compound, space group, system, observed, method, result
CoI6, "P42/n, No. 86", -, -, r2SCAN+U, highest magnetic moment on any atom 2.58 μ_B; magnetisation μ0M 0.00 T; energy advantage of parallel spin alignment over the best alternative arrangement -1 meV per magnetic atom
CsCl-type AuLu, -, -, volume = 21.35 Å³/atom (diffraction), MS2, average volume per atom 21.0 Å³/atom
NaC6, P63/mmc, -, -, r2SCAN, heat of formation 0.01 eV per atom
delta′-LiAl3, -, -, a = 4.01 Å (δ' (L12)), PBEsol, unit cell dimension a 4.001 Å; density 2.278 g/cm³; ⟨dNN⟩ 2.829 Å
Rb2OsNbO6, "P-6m2, No. 187", -, -, r2SCAN, density 6.35 g/cm³; E_coh 5.33 eV per atom
wurtzite CuCl, P63mc, -, -, PET-OMat-S (machine-learned potential), lowest zone-center optical phonon frequency (negative if imaginary) 34.25 cm^-1
γ-Si3N4, "Fd-3m, No. 227", -, Si3N4 (P63/m): electronic permittivity = 4, PBE, "relative permittivity εr (electronic contribution, averaged over directions) 5.244"
VMnB, "Cmcm, No. 63", -, -, PBE, heat of formation -0.49 eV per atom
Ti3Nb2Ge3, "P63/mcm, No. 193", -, -, LDA, average volume per atom 16.0 Å³/atom
Li–O in 10 nm of Al4Ga14In18N36, -, -, -, HSE06 with charge correction, trap energy measured from the top of the valence band 0.7924 eV
ThSnTe, "P4/nmm, No. 129", -, -, r2SCAN, average volume per atom 30.0 Å³/atom
anatase (TiO2), -, (001) in-plane biaxial strain of +1%, "unstrained TiO2 (anatase, I41/amd): static permittivity = 31 (298 K, at 1 MHz)", PBEsol+D3(BJ), static relative permittivity 57.8
Hf4N5, "I4/m, No. 87", -, -, PBE, heat of formation -1.59 eV per atom
zinc blende BeS, "F-43m, No. 216", at 12 GPa, -, PBEsol, directionally averaged lattice thermal conductivity κL at 300 K 321.7 W m-1 K-1; average lattice thermal conductivity of the isotopically pure crystal at 300 K 387.2 W m-1 K-1
CsCl-type LiAl, -, -, "LiAl (δ, cubic, Fd-3m): density = 1.725 g/cm³", r2SCAN, density 1.84 g/cm³; ΔE vs. competing phases 108 meV/atom; E_coh 2.67 eV per atom; density of states at the Fermi energy 0.23 per eV per atom
MoO3, R3c, -, "MoO3 (molybdite, Pnma): formation enthalpy = -745.2 kJ/mol, or -1.931 eV/atom (298 K)", r2SCAN, heat of formation -2.06 eV per atom